First-principles data

With PBEsol, we obtain for ScGe$_2$ in No. 63 a formation enthalpy of -0.66 eV per atom.
With PBEsol, we obtain for zinc-blende AlAs in F-43m (+1.6% uniaxial strain along [001]) a frequency of the lowest Γ-point optical mode (negative values denote imaginary frequencies) of 350.3 1/cm, a directionally averaged lattice thermal conductivity κ$_L$ at 300 K of 72.92 W/(m·K), a lattice thermal conductivity perpendicular to the c axis at 300 K of 71.93 W/(m·K), a lattice thermal conductivity in the c direction at 300 K of 74.90 W/(m·K) and an average κ$_L$ at 300 K (isotopically pure) of 72.92 W/(m·K). In the lab, unstrained AlAs (F-43m) shows a thermal conductivity of 91 W/(m K) (300 K, handbook value). In the lab, unstrained AlAs (sphalerite, F-43m) shows a thermal conductivity of 84 W/(m K) (300 K). In the lab, unstrained AlAs (zincblende, F-43m) shows a thermal conductivity of 91 W/(m K) (298 K).
Calculations on rock-salt CdTe with WC yield a near-Fermi-level density of states (DOS, window half-width ≈ 0.2 eV) of 0.439 states/eV per atom and a Fermi-surface average of v$_F$ of 5.797 10⁵ m/s.
Calculations on GaTeF$_7$ in No. 1 with r2SCAN+rVV10 yield a mass density of 4.69 g cm⁻³ and an atomisation energy per atom of 3.76 eV per atom.